Computed values

When Ra2PdZrO6 (space group P-3m1) is calculated with r2SCAN meta-GGA, the formation energy is -2.4 eV per atom.
Measurements on unstrained BAs (zinc blende, F-43m) find a smallest direct gap of 4.12 eV (300 K, spectroscopic ellipsometry). We ran PBE0 on zinc-blende boron monoarsenide (+1.6% (111) biaxial strain) and found that its theoretical E_g (direct) is 4.626 eV.
When InAl2AsSb2 (space group I-4m2) (at the lattice parameters of GaAl2AsSb2) is calculated with AM05, the theoretical E_g (direct) is 0.567 eV.
We ran r2SCAN+rVV10 on Zr2CN (space group P4/mmm) (remark: doubtful: it includes the strain energy of another functional's geometry) and found that its formation energy referenced to the Fm-3m phases of ZrC and ZrN is -54.12 meV/atom.